Formula  Symmetry  Case  measured  Method  Remark  Result
Ti6BiN  R-3m  -  -  r²SCAN  -  volume per atom 16 A^3/atom
Ba2CaO2F2  I4/mmm  (103) facet, outermost layer a half-occupied layer of O, subsurface F  -  r²SCAN  -  E_CBM − E_SS (lowest unoccupied surface state) 0.59 eV; mean tensile surface stress (τ_11 + τ_22)/2 -0.5 N/m
europium titanium oxide  Pm-3m  -  C44 = 116.3 GPa (cubic perovskite, single crystal, 288 K, resonant ultrasound spectroscopy)  LAK  -  elastic constant C33 350 GPa; elastic constant C44 108 GPa; elastic constant C66 108 GPa
Ti6FeIr  I4/mmm  -  -  r²SCAN  -  Ti-3d N(E_F) per eV per Ti atom 1.14; Fe-3d N(E_F) per eV per Fe atom 0.56; Ir-5d N(E_F) per eV per Ir atom 0.22
Ga6Te2Se3S  Cm  two-dimensional crystal, layer number N = 1  -  rev-vdW-DF2  -  directionally averaged hole effective mass (harmonic mean) 0.473 mₑ
VCo3Ga2  Cmmm  -  -  r²SCAN  -  total magnetic moment per atom 0.4 μB/atom
Al2BiSb  I-42d  substitutional oxygen on the bismuth site (OBi), at the chemical potential limit most favorable to the defect  -  r²SCAN+rVV10 with HSE06 band edges  -  defect formation energy of the +1 charge state for E_F at the valence band edge 3.01 eV; defect formation energy of the 0 charge state for E_F at the valence band edge 3.52 eV; defect formation energy of the -1 charge state for E_F at the valence band edge 3.81 eV; defect formation energy of the -2 charge state for E_F at the valence band edge 5.13 eV; defect formation energy of the -3 charge state for E_F at the valence band edge 6.82 eV
HfSiGe5C7  Cm  -  -  PBEsol  -  volume per atom 12 A^3/atom
ZnPdF6  R-3  hydrogen interstitial (H_{i})  -  r²SCAN with HSE06 band edges  -  E_ZPL (hole capture, initial charge 0) 2.62 eV; relaxation energy for hole capture in charge state 0 0.63 eV; photoluminescence peak energy for radiative recombination of a valence-band hole with the defect in charge state 0 2.00 eV; photoluminescence linewidth at 300 K for recombination of a valence-band hole with the defect in charge state 0 0.49 eV
NaLi2HfF8  I-4  -  -  r²SCAN  -  F-site μ_spin magnitude (incl. SOC) 0.12 μB; total spin moment (SOC included) 1.00 μB per formula unit
ordered Ba0.125Sr0.375Ca0.5  Immm  -  -  r²SCAN  -  closest Sr–Ca contact distance 3.84 Å; closest Ba–Ca contact distance 3.92 Å; shortest Sr–Sr bond length 3.95 Å
Pm-3m YB6(111) on P-31m CaSb2O6(11-20)  -  -  -  r²SCAN+rVV10  this method failed a lab check: work of separation  separation work 2.34 J m⁻²
YAl3C3  P63/mmc  (10-11) facet, outermost layer a half-occupied layer of Y, subsurface AlC, from the bulk band edges  -  r²SCAN  -  surface ionisation energy 3.7 eV
Zr4RhC2  Cmcm  -  -  r²SCAN  -  zirconium 4d occupation number per atom 2.8; centroid of the occupied Zr 4d PDOS (E_F = 0) -2.35 eV; rhodium 4d occupation number per atom 8.3; centroid of the occupied Rh 4d PDOS (E_F = 0) -2.96 eV; carbon 2p occupation number per atom 3.3; centroid of the occupied C 2p PDOS (E_F = 0) -2.82 eV
Ru2NiSi  P4/mmm  -  -  r²SCAN  -  electric field gradient V_zz at Ru 2.82 ×10²¹ V/m²; asymmetry parameter of the electric field gradient at Ru 0.18; unsigned quadrupole coupling constant (QCC) of Ru 31.4 MHz; highest nuclear quadrupole resonance frequency of ruthenium 9.37 MHz; electric field gradient V_zz at Ni 0.17 ×10²¹ V/m²; asymmetry parameter of the electric field gradient at Ni 0.00
TlPaCl6  R-3  -  -  r²SCAN+rVV10  -  E_form -2.0 eV per atom
wurtzite GaN  P63mc  Be on Ga's site next to a vacancy of Ga  -  r²SCAN  Be_Ga–v_Ga(-4) may not be converged; Be_Ga–v_Ga can rearrange into a lower defect  binding energy E_b (> 0 is attractive) for Be_{Ga}′ + V_{Ga}′′′ → (Be_{Ga}-V_{Ga})′′′′ -1.26 eV
1T-vanadium(IV) selenide  -  -  -  r²SCAN+rVV10  -  calculated density 5.63 g/cm³
Ti4WIr3  I4/mmm  -  -  PBEsol  -  E_form -0.7 eV per atom
La2Al3Sn3  Pmmm  -  -  r²SCAN  -  La-5d N(E_F) per eV per La atom 0.50; La-4f N(E_F) per eV per La atom 0.16; Al-3p N(E_F) per eV per Al atom 0.34; Sn-5s N(E_F) per eV per Sn atom 0.080; Sn-5p N(E_F) per eV per Sn atom 0.44
Rb2Zn3S4  Ibam  substitutional selenium on the sulfur site (SeS), 1/16 substitution  -  r²SCAN  -  substitutional energy 0.2 eV
MoZnAl2  I4/mmm  -  -  r²SCAN  -  volume per atom 15 A^3/atom
Zn2SnSe4  I-4  substitutional fluorine on the selenium site (FSe), at the chemical potential limit most favorable to the defect  -  r²SCAN+rVV10 with HSE06 band edges  -  formation energy (E_F = E_g/2) 1.35 eV
Ba3Zn3Ga  C2/m  -  -  r²SCAN  -  maximum ρλ over the transport axes 62.0 ×10⁻¹⁶ Ω m²
K2Hg2TeO6  C2/m  -  -  r²SCAN  -  m_e* (DOS) 0.41 mₑ; N_c at 300 K 6.5e+18 cm⁻³; energy separation between the two lowest conduction bands 3.33 eV; m_h 5.5 mₑ; valence-band density-of-states effective mass 9.0 mₑ; VB effective density of states at 300 K 6.8e+20 cm⁻³
Ba3Ga4O9  P-1  -  -  r²SCAN  -  E_form -2.5 eV per atom
SrCaPb2O6  Pmn21  -  -  r²SCAN  -  E_form -1.9 eV per atom
CuBS2  Pmc21  -  -  r²SCAN  -  energy relative to competing phases 44 meV atom⁻¹
Pu2HCl8  P-1  -  -  r²SCAN+U  -  E_hull 26 meV atom⁻¹; calculated density 4.25 g/cm³
ordered Ga0.25Al0.75P  P-43m  phosphorus-site vacancy (VP), at the chemical potential limit most favorable to the defect  -  r²SCAN with HSE06 band edges  further charges may be stable  formation energy (E_F = E_g/2) 3.09 eV
ScZrBi  I4/mmm  -  -  PBEsol  -  density of electronic states g(E) within roughly 0.2 eV on either side of the Fermi level 0.997 states/eV per atom; isotropic shear modulus μ (Hill approximation) 32.91 GPa; polycrystalline Young's modulus (Hill) 87.10 GPa; elastic constant C11 107.5 GPa; elastic constant C12 76.24 GPa; elastic constant C13 53.76 GPa
Hg2Mg2Se3Te  P-4m2  (100) plane strained biaxially by -0.8%  -  HSE06  without LO-TO splitting  ω_max(Γ) 294 cm-1